Calculated properties

Compound	Symmetry	System	observed	Functional	Remark	Result
SrAlGeH	P3m1	+2% biaxial strain in (0001), no Poisson relaxation	-	DFT-PBEsol	-	mean nearest-neighbor separation 2.146 Å; shortest Sr nearest-neighbour distance 2.533 Å; largest Sr–ligand distance in the first coordination shell 2.533 Å
LiY2Si2	P4/mbm	-	-	DFT-PBE	-	enthalpy of formation -0.67 eV/atom
famatinite Cu3SbS4	I-42m	-	density 4.687 g/cm³ (famatinite, 299 K, X-ray density)	DFT-r2SCAN	-	density ρ 4.72 g/cm3; formation energy ΔE_cp relative to the most competing phases 15 meV per atom; cohesion energy 3.57 eV/atom
rocksalt manganese telluride	Fm-3m	-	MnTe (NiAs (B8_1) type, P63/mmc): Néel temperature 310 K (abrupt slope change; susceptibility maximum near 325 K, magnetic susceptibility)	r2SCAN linear response, Monte Carlo	-	Néel temperature from linear-response theory 76 K
SrPbMo2O8	I-4	-	-	DFT-PBEsol	-	optical anisotropy Δn (n_e − n_o) -0.048
beta-lithium antimonide	-	-	band gap 1.25 eV (β)	DFT-PBEsol	-	computed band gap 0.71 eV
Ti3Fe3Si2B	P-62m	-	-	DFT-r2SCAN	-	density ρ 5.75 g/cm3; formation energy ΔE_cp relative to the most competing phases 56 meV per atom; cohesion energy 5.46 eV/atom; DOS at E_F 0.31 per eV per atom
alpha-lithium aluminate	-	-	-	diffusion Monte Carlo on cohesion (with LDA's fixed nodes)	-	atomisation energy per atom calculated with diffusion QMC 5.67 eV/atom
EuLuCuS3	Cmcm	-	-	r2SCAN+U, with Eu²⁺ and U = 5 eV	-	electronic band gap from Hubbard-corrected r2SCAN with 4f states included 1.27 eV
ScNi3	Pm-3m	-	-	DFT-r2SCAN	-	density ρ 7.41 g/cm3; formation energy ΔE_cp relative to the most competing phases 38 meV per atom; cohesion energy 4.86 eV/atom; DOS at E_F 0.72 per eV per atom
A15 Mo3Os	Pm-3n	-	volume 15.34 Å³/atom (diffraction)	DFT-PBE	-	average volume per atom 15.5 A^3/atom
thallium metaborate	R32	-	TlBO2 (P41): volume 15.91 Å³/atom (diffraction)	DFT-r2SCAN	-	average volume per atom 17.8 A^3/atom
Sc2Co3Si	R-3m	-	Sc2Co3Si (P63/mmc): volume 13.96 Å³/atom (diffraction)	DFT-r2SCAN	-	average volume per atom 13.7 A^3/atom
AcInN2	P63/mmc	-	-	DFT-HSE06	-	computed lowest direct bandgap 1.16 eV
Al2CoRu	P4/mmm	-	-	DFT-r2SCAN	doubtful	mean density of states in a window of roughly ±0.4 eV centred on E_F 0.464 states/eV per atom
boron-doped silicon grown at 900 °C with a dopant concentration of 10^19.23 cm⁻³	-	-	-	VASP (PBEsol with hybrid band edges)	-	log10 hole carrier concentration (cm-3) 19.23; thermodynamic supersaturation -0.0562 eV
LiNbN2	R-3m	-	-	DFT-r2SCAN	-	density ρ 5.10 g/cm3; cohesion energy 5.50 eV/atom
Fe2Co	Cmmm	-	Fe2Co (phase not stated): saturation magnetisation 2.43 T (298 K, saturation induction, approximate composition)	DFT-r2SCAN	-	maximum on-site magnetic moment 2.96 μ_B; saturation magnetization 2.46 T; absolute DOS spin polarization at E_F 32 %; ferromagnetic stabilization energy relative to the lowest competing magnetic order 173 meV per magnetic atom
CsInBr2	Pmc21	-	-	DFT-HSE06	-	computed lowest direct bandgap 3.44 eV
dolomite-type SrB2SnO6	-	-	-	DFT-PBEsol	without LO-TO splitting	highest-frequency Γ mode without LO–TO splitting 1221 1/cm
BaRuOsO6	P312	-	-	DFT-r2SCAN	-	density ρ 6.42 g/cm3; formation energy ΔE_cp relative to the most competing phases 2 meV per atom; cohesion energy 5.40 eV/atom
cubic perovskite rubidium lead fluoride	-	-	-	r2SCAN+rVV10	-	average volume per atom 21.7 A^3/atom
Hf2Pd	I4/mmm	(1 0 0) surface, 8.2 Å thick film	-	BLYP	-	work function 2.86 eV
YCd	Pm-3m	-	volume 25.72 Å³/atom (diffraction)	DFT (LDA)	-	average volume per atom 24.1 A^3/atom
OsAlB	Cmcm	-	-	DFT-r2SCAN	-	density ρ 11.27 g/cm3; formation energy ΔE_cp relative to the most competing phases 407 meV per atom; cohesion energy 5.99 eV/atom; DOS at E_F 0.33 per eV per atom
CrMoO4	I41md	element: Cr	-	PBEsol+U+V	-	average linear-response Hubbard U 7.00 eV; metal–ligand Hubbard ⟨V⟩ (LR) 1.35 eV; d character of the VBM (PBEsol+U+V) 48 %
cubic rubidium telluride	-	-	-	r2SCAN+rVV10	-	computed lowest direct bandgap 2.44 eV
Tl2HgO2	C2221	-	-	r2SCAN+rVV10	-	density ρ 9.93 g/cm3; cohesion energy 2.85 eV/atom
LaScTe3	P3m1	nanosheet, thickness of 2 layers	-	PET-MAD-S 1.6+D3(BJ) (machine-learned potential)	-	cleaving energy 0.27 J m-2
Rh2O3(II)-type alumina	-	-	Al2O3 (phase not stated): band gap 8.8 eV (approximate)	DFT-HSE06	-	computed band gap 7.57 eV
Ti2CSb2	P63/mmc	-	-	DFT-PBE	-	computed band gap 0.00 eV
LiZnPO4	R3	-	volume 11.61 Å³/atom (293 K, diffraction)	DFT-r2SCAN	-	average volume per atom 11.6 A^3/atom